Simulation summary

- KBa4B3N6 [R-3m]: an estimate of the light of Eu²⁺ (r²SCAN+U ΔSCF and a learned potential's force constants for a structure that it relaxed and DFT didn't) predicted Stokes shift ΔS for Eu²⁺ 0.30 eV, est. emission FWHM (Eu²⁺, 300 K) 229 meV